First-principles data

| Formula | Symmetry | Case | Method | Result | experiment |
|---|---|---|---|---|---|
| TiZn₃ | P6₃/mmc | - | PBEsol+DMFT | electronic heat capacity coefficient γ 6.372 mJ/(mol K²) | - |
| La₆CoNiSn₂ | I4/mmm | - | r²SCAN | energy above hull 53 meV/atom; cohesive energy 4.43 eV/atom; states at Fermi level 0.49 per eV per atom; unenhanced Sommerfeld coefficient 11.6 mJ/(mol K²); density 6.48 g/cm³; formation energy with spin-orbit coupling -0.477 eV/atom | - |
| Ba₂YMn₃O₈ | P4/mmm | - | r2SCAN+U | energy above hull 9 meV/atom; states at Fermi level 0.11 per eV per atom; unenhanced Sommerfeld coefficient 3.6 mJ/(mol K²); density 6.10 g/cm³ | - |
| Sr2Ag3InBi4 | P-4m2 | - | r2SCAN+rVV10 | energy above hull 124 meV/atom; cohesive energy 2.96 eV/atom; states at Fermi level 0.22 per eV per atom; unenhanced Sommerfeld coefficient 5.3 mJ/(mol K²); density 8.19 g/cm³; formation energy with spin-orbit coupling -0.315 eV/atom | - |
| Ti₂Co | I4/mmm | at 2 GPa | PBEsol+DMFT | electronic heat capacity coefficient γ 9.699 mJ/(mol K²) | Ti2Co (Fd-3m): Sommerfeld coefficient 5.85 mJ/(mol K²) (by heat capacity, on a single crystal) |
| La2Pd3CuAl4 | P-4m2 | - | r²SCAN | energy above hull 26 meV/atom; cohesive energy 4.61 eV/atom; states at Fermi level 0.70 per eV per atom; unenhanced Sommerfeld coefficient 16.5 mJ/(mol K²); density 6.54 g/cm³ | - |
| Ni2MnIn | Fm-3m | - | r²SCAN | energy above hull 49 meV/atom; cohesive energy 3.94 eV/atom; states at Fermi level 0.83 per eV per atom; unenhanced Sommerfeld coefficient 7.80 mJ/(mol K²); density 8.71 g/cm³ | - |
| Sr₂Ru₂Si₂C | C2/m | - | r²SCAN | energy above hull 35 meV/atom; cohesive energy 5.29 eV/atom; states at Fermi level 0.28 per eV per atom; unenhanced Sommerfeld coefficient 4.69 mJ/(mol K²); density 5.31 g/cm³ | - |
| V3Cr2Ni | P4/mmm | - | r²SCAN | energy above hull 77 meV/atom; cohesive energy 4.31 eV/atom; states at Fermi level 0.70 per eV per atom; unenhanced Sommerfeld coefficient 9.84 mJ/(mol K²); density 6.97 g/cm³ | - |
| Ti₄C₂GeSn | P6̄m2 | - | PBEsol+DMFT | electronic heat capacity coefficient γ 9.496 mJ/(mol K²) | - |
| CoCu3Ni4 | P4/mmm | - | PBEsol+DMFT | electronic heat capacity coefficient γ 97.60 mJ/(mol K²) | - |
| La₆P₃SeS₂ | C2/m | - | r2SCAN+rVV10 | energy above hull 3 meV/atom; cohesive energy 5.91 eV/atom; states at Fermi level 0.37 per eV per atom; unenhanced Sommerfeld coefficient 10.4 mJ/(mol K²); density 5.49 g/cm³ | - |